Computed values

Q: What does DFT (PBEsol) give for orthorhombic LaO3Sc [Pnma] (ε_biax = -0.8% in the (001) plane)?
A: The lowest zone-centre optic mode frequency (negative when imaginary) is 90.28 cm⁻¹, the ε∞ (isotropic average) is 5.090 and the n∞ (orientational average) is 2.256.
When LaO3Sc (Pnma) is measured, the refractive index is 2.11 (film, ellipsometry at 400 nm).

Q: What does DFT (r2SCAN) give for MgMo5O8 [P21/c]?
A: The magnetic moment per atom is 0.00 μB per atom.

Q: What does DFT (PBEsol) give for AgCo6Rh3Ru4 [Pm]?
A: The electronic density of states near the Fermi level (within about 0.4 eV) is 1.254 states/eV per atom, the near-EF spin polarization is -26.30 % and the maximum spin magnetic moment on a single atom is 1.868 μ_B.

Task: estimate the DFT (r2SCAN) result for L12 Pd3V.
Answer: heat of formation -0.26 eV/atom

Q: What does r²SCAN + spin-orbit coupling give for AgPt9V2 [P4/mmm]?
A: The anisotropy constant K is 2.85 MJ/m³ and the magnetic anisotropy energy (MAE) is 1.6 meV per magnetic atom.

Q: What does rev-vdW-DF2 give for 1T-S2V (ε_biax = -1.5% in the (10-10) plane)?
A: The electronic density of states near the Fermi level (within about 0.2 eV) is 0.707 states/eV per atom, the average Fermi velocity is 3.286 10⁵ m/s, the strain energy Es is 3.372 meV per atom and the mean in-plane normal stress in the tension-positive convention is -2.073 GPa.

Task: estimate the DFT (r2SCAN) result for Ag2InAl [P4/mmm].
Answer: PDOS(EF) of silver 4d orbitals per eV per atom of Ag 0.055, PDOS(EF) of indium 5s orbitals per eV per atom of In 0.13, PDOS(EF) of indium 5p orbitals per eV per atom of In 0.31 and PDOS(EF) of aluminum 3p orbitals per eV per atom of Al 0.33

Task: estimate the DFT (r2SCAN) result for the (101) surface of La5Si3 [I4/mcm] (ending in La over La and Si).
Answer: electron work function 2.57 eV